Simulation summary

DFT (r2SCAN) gives MoNi2Al (P4/mmm) a cell volume per atom of 12 Å³ per atom. BLYP gives NiRh<sub>2</sub>Ga<sub>3</sub> (No. 123) a cell volume per atom of 14 Å³ per atom. DFT (r2SCAN) predicts that MgNiSn<sub>3</sub> (No. 12) has a cell volume per atom of 22 Å³ per atom. DFT (r2SCAN) gives CaAg4W3O12 (P2/c) a cell volume per atom of 13 Å³ per atom. DFT (r2SCAN) predicts that Tm<sub>3</sub>Ir<sub>3</sub>Ga<sub>8</sub> (No. 71) has a cell volume per atom of 18 Å³ per atom. DFT (r2SCAN) predicts that Ta<sub>5</sub>Ir<sub>4</sub>Pd (No. 123) has a cell volume per atom of 16 Å³ per atom. DFT (r2SCAN) gives SbO(PO<sub>4</sub>) (No. 70) a cell volume per atom of 12 Å³ per atom. Experimentally, SbO(PO4) (C2/c) has a volume of 12.35 Å³/atom (diffraction). HSE12s predicts that Sc4InSnC2 (P-6m2) has a cell volume per atom of 18 Å³ per atom. DFT (r2SCAN) predicts that Ti<sub>4</sub>Ta<sub>3</sub>Hg<sub>2</sub>B<sub>12</sub> (No. 164) has a cell volume per atom of 10 Å³ per atom. DFT (r2SCAN) gives TiVIr<sub>2</sub> (No. 63) a cell volume per atom of 14 Å³ per atom. DFT (PBEsol) predicts that Pb5CdSe6 (C2/m) has a cell volume per atom of 27 Å³ per atom. DFT (r2SCAN) gives YLiSTe (R-3m) a cell volume per atom of 25 Å³ per atom. DFT (r2SCAN) gives MgCuAs (No. 62) a cell volume per atom of 16 Å³ per atom. In the lab, it shows a volume of 16.40 Å³/atom (diffraction). r2SCAN+rVV10 predicts that Pd3SnO5 (P2/m) has a cell volume per atom of 12 Å³ per atom. DFT (r2SCAN) gives LiPaVS4 (Imma) a cell volume per atom of 21 Å³ per atom. DFT (r2SCAN) gives Ba<sub>2</sub>Ti<sub>2</sub>Te<sub>5</sub> (No. 2) a cell volume per atom of 34 Å³ per atom.